Computed values

| formula | space group | system | method | remark | result | observed |
|---|---|---|---|---|---|---|
| NpPo | R-3m | - | r²SCAN+rVV10 | - | field gradient Vzz (Po) 4.81 ×10²¹ V/m²; field gradient's asymmetry (Po) 0.00 | - |
| half-Heusler ZrNiSb | - | - | DFT-r2SCAN | - | volume 19 Å³/atom | - |
| Ba4Zn2Ga3 | C2/m | - | DFT-r2SCAN | - | elastic constant (C44) 9.6 GPa; elastic constant (C55) 19.2 GPa; elastic constant (C66) 16.9 GPa; elastic constant (C15) -2.9 GPa; elastic constant (C25) -1.4 GPa; elastic constant (C35) 4.9 GPa | - |
| LuFe2O4 | C2/m | - | r²SCAN+U | - | field gradient Vzz (Lu) 25.9 ×10²¹ V/m²; field gradient's asymmetry (Lu) 0.00; quadrupole coupling size (Lu) 2186 MHz; highest NQR line (Lu) 468 MHz; field gradient Vzz (Fe) 7.29 ×10²¹ V/m²; field gradient's asymmetry (Fe) 0.18 | - |
| WC-type TaN | - | nonmagnetic calculation | DFT-r2SCAN | - | volume 11 Å³/atom | TaN (P-6m2): volume = 10.78 Å³/atom (diffraction) |
| La5CoSb2 | Pbam | - | r²SCAN+rVV10 | - | interband ε2 (0.5 eV) 61; interband ε2 (0.75 eV) 40; interband ε2 (1 eV) 29; interband ε2 (1.25 eV) 16; interband ε2 (1.5 eV) 12; interband ε2 (2 eV) 15 | - |
| K3PbNp3S8 | R-3m | - | r²SCAN+rVV10 | - | volume 28 Å³/atom | - |
| Al2O3-GeO2 glass (molar ratio 41.8:58.2) | - | - | DFT-r2SCAN | a learned potential made the glass | static dielectric constant 8.623 | - |
| La3ONSe2 | C2/m | - | DFT-r2SCAN | - | nearest neighbours (La–N) 2.25 Å; nearest neighbours (La–O) 2.41 Å; nearest neighbours (La–Se) 3.00 Å | - |
| Pb6PoS5 | C2/m | - | r²SCAN+rVV10 | - | mean Bader basin volume (Pb) 25.3 Å³; mean Bader basin volume (Po) 39.4 Å³; mean Bader basin volume (S) 28.7 Å³ | - |
| Pb2BiTaO6 | C2/m | - | SCAN | - | calculated smallest direct gap 2.452 eV | - |
| CuInSnSe4 | Imma | - | r²SCAN+rVV10 | - | electron density of states mass 0.10 m_e; effective density of conduction states at 300 K 8.1e+17 per cm³; distance to the next conduction band 0.10 eV; hole mass 0.81 m_e; hole density of states mass 2.8 m_e; effective density of valence states at 300 K 1.2e+20 per cm³ | - |
| RbCd3Br7 | C2/m | - | r²SCAN+rVV10 | - | calculated least direct gap 2.50 eV | - |
| PbSnTe2(100) surface | P4/mmm | outermost layer a half layer of SnTe, subsurface PbTe | r²SCAN+rVV10 | - | outer atoms move out from slab middle (Sn) -0.38 Å; outer atoms move out from slab middle (Te) 0.03 Å | - |
| CsNiCl3-type CsCdBr3 | - | Ag_Cd | r²SCAN+rVV10 with HSE06 band edges | - | zero phonon line (electron capture at charge 0) 2.76 eV; relaxation energy (electron capture at charge 0) 0.86 eV; mean phonon energy (electron capture at charge 0) 15 meV; lower bound on the Huang Rhys factor (electron capture at charge 0) 56.9; classical barrier to nonradiative capture (electron capture at charge 0) 1.05 eV; emission peak if radiative (electron capture at charge 0) 1.90 eV | - |
| Zr4SnGe | P4/mcc | - | DFT-r2SCAN | - | formation energy -0.6 eV/atom | - |
| Y2CoInC | P4/mmm | - | DFT-r2SCAN | - | interband ε2 (0.5 eV) 66; interband ε2 (0.75 eV) 43; interband ε2 (1 eV) 26; interband ε2 (1.25 eV) 27; interband ε2 (1.5 eV) 17; interband ε2 (2 eV) 19 | - |
| K2AgIrCl6 | P-3m1 | +1% axial strain along [1-100] at fixed cross-section | DFT (LDA) | - | calculated band gap 1.6 eV | - |
| Hf3NiRhAuAl3 | P-6 | - | DFT-r2SCAN | - | elastic constant (C11) 259 GPa; elastic constant (C12) 93.5 GPa; elastic constant (C13) 127 GPa; elastic constant (C33) 216 GPa; elastic constant (C44) 109 GPa | - |
| CsTlTi4V6O24 | P21 | - | r²SCAN+U | - | net magnetic moment 0.0 μB/atom | - |
| L21 Au2MnIn | - | - | DFT-r2SCAN | metallic, and in good metals electrons carry most of the heat | bulk over shear modulus 6.94; longitudinal sound speed 3.22 km/s; transverse sound speed 1.12 km/s; mean sound speed 1.27 km/s; Debye temperature 144 K; minimum lattice thermal conductivity 0.44 W/(m K) | - |
| LaAu3(CN)6·3H2O | P63/mcm | - | r²SCAN+rVV10 | - | mean phonon frequency (La) 135 cm-1; mean phonon frequency (Au) 83 cm-1; mean phonon frequency (C) 698 cm-1; mean phonon frequency (O) 380 cm-1; mean phonon frequency (N) 542 cm-1; mean phonon frequency (H) 1621 cm-1 | - |
| MoCo4Ni15 | P4/mmm | - | DFT-r2SCAN | - | volume 11 Å³/atom | - |
| Cs3EuSb2O6 | P-3m1 | - | DFT-r2SCAN | - | electron mass (in the ab plane) 3.9 m_e | - |